First-principles data

formula & space group & case & measured & method & remark & result \\
\hline
BaCa3O12 & C2 & - & - & r2SCAN & - & theoretical smallest direct gap 3.009 eV \\
InSe & C2/m & -0.5% biaxial strain in the (100) plane & unstrained InSe (rhombohedral, R3m): smallest direct gap 1.35 eV & LDA & doubtful: the k-points may have missed a band edge, or a crossing of bands & theoretical smallest direct gap 1.284 eV \\
In2GaAlAs4 & P3m1 & - & - & HSE06 & - & theoretical smallest direct gap 0.682 eV \\
SiCl3 & R-3 & under 1 GPa & - & rev-vdW-DF2 & - & theoretical smallest direct gap 5.037 eV \\
Cs2PdF3Br & Amm2 & - & - & MS2 & - & theoretical smallest direct gap 2.173 eV \\
C2H6Cl5SeTa & Cmc2_1 & [001]–[100] shear strain: +2.25% & - & PBE0 & doubtful: the cell may not be fully relaxed & theoretical smallest direct gap 3.977 eV \\
B1 SrS & - & uniaxial strain ε = -0.8% along [111] & unstrained SrS (NaCl type, Fm-3m): smallest direct gap 4.83 eV (single crystal, 2 K, direct gap at X point) & HSE06 & - & theoretical smallest direct gap 3.967 eV \\
LiAgSe & F-43m & constrained to the LiAgTe lattice & - & HSE06 & - & theoretical smallest direct gap 0.285 eV \\
tetradymite-type Sb2SeTe2 & R-3m & +3.6% shear strain between [1-100] and [0001] & unstrained Sb2SeTe2 (R-3m): band gap 0.34 eV (296 K, optical transmission) & optB88-vdW & doubtful: the gap is so narrow that the bands may be crossed or inverted & theoretical smallest direct gap 0.039 eV \\
Mg3Hf2TiIr3Ga3 & Imm2 & (001)-plane biaxial strain: +3.6% & - & HISS & - & theoretical smallest direct gap 1.698 eV \\
CaNa2Se2 & P-3m1 & constrained to the CaAg2Se2 lattice & - & r2SCAN & - & theoretical smallest direct gap 3.491 eV \\
HfSiO4 & Cmmm & +2.4% biaxial strain in the (010) plane, other dimensions held & - & HSE06 & - & theoretical smallest direct gap 3.409 eV; hole mass (harmonic mean over directions) 1.585 m_e; mean in-plane stress, positive in tension 17.74 GPa \\
Mg2NaInSe4 & Cm & - & - & Hartree-Fock & - & theoretical smallest direct gap 7.801 eV \\
K2Li3Br5 & C2/m & - & - & TPSS & - & theoretical smallest direct gap 4.871 eV \\
Cd4SSe2Te & Amm2 & under 2 GPa & - & GW (G0W0@r²SCAN) & - & theoretical smallest direct gap 1.165 eV \\
Hf3WO8 & Immm & constrained to the Ir3WO8 lattice & - & HSE12 & doubtful & theoretical smallest direct gap 1.122 eV \\
RuBi4Br2 & I4/m & (110)-plane biaxial strain: +3% & - & HSE06+D3(BJ) & doubtful: the cells may differ in a second way, such as a distortion that only some of them made, so their differences needn't come from the stated change & theoretical smallest direct gap 1.202 eV \\
HgZn2S3(110) slab & P2_1 & thickness t = 11.4 Å & - & HSE06 & - & theoretical smallest direct gap 2.620 eV \\
Ba2PbSnSe3S & Pm & - & - & N12 & - & theoretical smallest direct gap 1.330 eV \\
Cs4TlI4Cl & I4 & uniaxial strain ε = +0.8% along [100] & - & HSE06 & - & theoretical smallest direct gap 4.691 eV; energy relative to the unstrained cell 0.162 meV/atom; uniaxial stress, positive in tension 0.118 GPa \\
Sc2InAl3N6 & P-3m1 & - & - & HSE06 & - & theoretical smallest direct gap 3.245 eV; shear modulus (Hill average) 157.6 GPa; Young's modulus (Hill average) 387.3 GPa; elastic constant C11 477.7 GPa; elastic constant C12 138.4 GPa; elastic constant C13 93.20 GPa \\
La7YO12 & Pm & under 3 GPa & - & HSE06 & - & theoretical smallest direct gap 4.036 eV; median energy of the optical transitions 9.901 eV \\
NaBeAs & P-6m2 & - & - & ωB97X & - & theoretical smallest direct gap 6.178 eV \\
MgGeN2(110) slab & I-42d & thickness t = 8.3 Å & MgGeN2 (Pna21): band gap 4.28 eV (film, optical transmittance) & HSE06 & - & theoretical smallest direct gap 3.105 eV \\